DFT results

intermetallic Sc5Pb3 (space group P63/mcm, hexagonal) was studied in r²SCAN+D4, where its formation energy from the elements equals -0.6 eV/atom. Experimentally, Sc5Pb3 (P63/mcm) has a formation enthalpy of -490 kJ/mol, or -0.635 eV per atom (by direct synthesis calorimetry). intermetallic Mg14ZrSn (space group Amm2, orthorhombic) was studied in r2SCAN, where its EFG Vzz (Zr) equals 1.46 ×10²¹ V/m², its EFG asymmetry (Zr) equals 0.95, its magnitude of the Zr quadrupole coupling constant equals 6.21 MHz, its max. NQR freq. (Zr) equals 1.66 MHz, its EFG Vzz (Sn) equals -17.9 ×10²¹ V/m² and its EFG asymmetry (Sn) equals 0.34. Within r²SCAN+rVV10 shifted to the HSE06 gap, C6H4AgN3O3 (space group P-1) is found to have a refractive index n for 589 nm light polarised at 48° to the c axis of 1.71, a refractive index n for 589 nm light polarised at 42° to the c axis of 2.07 and a refractive index n at 40° from [010] (λ = 589 nm) of 2.16. Within r²SCAN+rVV10, C6H14N8NiO2 (space group P21/c, monoclinic) is found to have an electron DOS effective mass of 2.2 m₀, a CB effective density of states at 300 K of 8.1e+19 cm^-3, an energy distance from the lowest conduction band to the next of 0.01 eV, a mh* of 9.9 m₀, a hole density-of-states effective mass of 14 m₀ and an effective DOS Nv (T = 300 K) of 1.3e+21 cm^-3.